Simulation summary

Cl<sub>6</sub>GaSb in P2<sub>1</sub>/c, no. 14
functional: r2SCAN with spin–orbit coupling
valence-band spin-splitting energy: 0.00 meV
VB spin-splitting coefficient α: 0.00 eV Å
conduction-electron spin splitting: 0.00 meV
spin-splitting strength α in the conduction band: 0.00 eV Å

TaVIr2O8 in Immm, -1% biaxial strain in the (001) plane
functional: r2SCAN meta-GGA
lowest zone-centre optic mode frequency (negative when imaginary): 71.00 1/cm

Au<sub>5</sub>GeMg in P4/mmm, no. 123
functional: r2SCAN meta-GGA
ρλ along the worst axis: 11.6 ×10⁻¹⁶ Ω m²

BaS<sub>3</sub>V in Cmc2<sub>1</sub>, no. 36
functional: HSE06 hybrid DFT
theoretical band gap E<sub>g</sub>: 1.9 eV

CaF<sub>9</sub>Hg<sub>2</sub>K<sub>3</sub> in P-3m1, no. 164
functional: r2SCAN meta-GGA
energy above the convex hull: 54 meV/atom
crystal binding energy relative to isolated atoms: 3.54 eV per atom
volumetric mass density: 4.46 g/cc
formation enthalpy with spin-orbit coupling: -2.637 eV per atom

Al<sub>4</sub>Cu<sub>2</sub>Ir in Cmmm, no. 65
functional: PET-OMAD-S (machine-learned potential)
remark: without LO-TO splitting
highest-frequency Γ mode without LO–TO splitting: 390 1/cm

Ca3AlN3 in P21/c, N vacancy, site 4e at 0.34 0.07 0.68
functional: r2SCAN with HSE06 band edges
number of unpaired electrons in the +3 charge state: 0.00
number of unpaired electrons in the +2 charge state: 1
number of unpaired electrons in the +1 charge state: 0.00
number of unpaired electrons in the 0 charge state: 1
number of unpaired electrons in the -1 charge state: 2

AuCuK<sub>2</sub>Se<sub>2</sub> in C2/m, no. 12
functional: HSE06 hybrid DFT
theoretical band gap E<sub>g</sub>: 2.3 eV

CsRbBr2F2 in I4mm, (100) surface, 8.3 Å film
functional: HISS
surface electron affinity χ: 2.3 eV

Cl<sub>6</sub>CsPuV in P312, no. 149
functional: r2SCAN+U
energy above the convex hull: 42 meV/atom
volumetric mass density: 3.38 g/cc

AsCrFeO<sub>3</sub>Sr<sub>2</sub> in P4/nmm, no. 129
functional: r2SCAN and PBEsol+U
ε<sub>∞</sub>: 11.5
phonon contribution to the static permittivity: 9.51
index of refraction: 3.39
linear birefringence: 1.200
sub-bandgap reflectance: 0.296
electronic part of the polarisability (α<sub>el</sub>): 22.7 Å³ per formula unit

Ba2InTiO6 in Fm-3m
functional: HSE06 hybrid DFT
maximum magnitude of the atomic-sphere moment μ(O): 0.18 μB

defect chalcopyrite CdAl2Te4 in I-4
functional: r2SCAN meta-GGA
volumetric mass density: 4.856 g/cc
average distance from each atom to its closest neighbor: 2.666 Å
length of lattice vector a: 6.244 Å
unit-cell edge length c: 11.87 Å
average Te-site bond length (3 nearest neighbors): 2.706 Å
observed: density 5.1 g/cm³ (defect chalcopyrite, structure assignment uncertain), a = 6.011, c = 12.21 Å (powder)

CuGa<sub>3</sub>La in I-4m2, no. 119
functional: r2SCAN meta-GGA
occupation n_4s per Ga atom: 1.0
occupied Ga 4s band center relative to the Fermi level: -6.97 eV
occupation n_4p per Ga atom: 2.2
occupied Ga 4p band center relative to the Fermi level: -3.14 eV

CuSe<sub>2</sub>Y in P2/m, no. 10, Se-site vacancy, 2n site at (0.26, 0.5, 0.17)
functional: r2SCAN with HSE06 band edges
transition level ε(+2/0) measured from the VBM: 0.79 eV
transition level ε(+2/0) measured down from the CBM: 0.82 eV

YBi(PO4)2 in I-4m2, electrons
functional: r2SCAN with spin–orbit coupling
thermopower at 900 K for a doping level of 1e+18 cm⁻³: -771 uV/K
thermopower at 900 K for a doping level of 1e+19 cm⁻³: -573 uV/K
thermopower at 900 K for a doping level of 1e+20 cm⁻³: -375 uV/K
thermopower at 900 K for a doping level of 1e+21 cm⁻³: -184 uV/K

MnIn2GaO6 in P1
functional: r2SCAN+U
Curie–Weiss θ: 11 K

O<sub>12</sub>Se<sub>2</sub>TlV<sub>3</sub> in P6<sub>3</sub>, no. 173
functional: r2SCAN meta-GGA
closest V–O contact distance: 1.65 Å
closest Se–O contact distance: 1.71 Å
closest Tl–O contact distance: 2.84 Å

Mn2In2O7 in Fd-3m, (110) surface, ending in half a plane of MnIn over 2 O
functional: r2SCAN+U
occupied surface-state level above the bulk VBM: 0.54 eV
direction-averaged surface stress (tensile positive): -0.8 N/m

Sc<sub>4</sub>Se<sub>7</sub>Sn in P-3m1, no. 164
functional: r2SCAN+rVV10
lowest zone-centre optic mode frequency (negative when imaginary): 16.58 1/cm

NbVBr6 in P-31m
functional: DFT-LDA
magnetic moment per atom: 0.2 μ_B/atom

Cu<sub>11</sub>Y<sub>3</sub> in Immm, no. 71
functional: r2SCAN meta-GGA
ε<sub>2</sub>^inter(0.5 eV): 124
ε<sub>2</sub>^inter(0.75 eV): 59
ε<sub>2</sub>^inter(1 eV): 38
ε<sub>2</sub>^inter(1.25 eV): 28
ε<sub>2</sub>^inter(1.5 eV): 20
ε<sub>2</sub>^inter(2 eV): 13

Zr6SiAs2 in P-62m
functional: r2SCAN meta-GGA
average interband dielectric loss factor ε″ over the 800–2500 nm band: 34

BiCr<sub>2</sub>O<sub>8</sub>Sb in Cmmm, no. 65
functional: HSE06 hybrid DFT
theoretical minimum direct energy gap: 1.90 eV
theoretical E<sub>gap</sub> with SO coupling: 1.93 eV